{"formula": "CsHgCl3", "sg": "P4/mbm", "xc": "r²SCAN+rVV10", "V/N [Å³/atom]": 30.1, "measured": "CsHgCl3 (P21/c): volume = 31.11 Å³/atom (diffraction)"}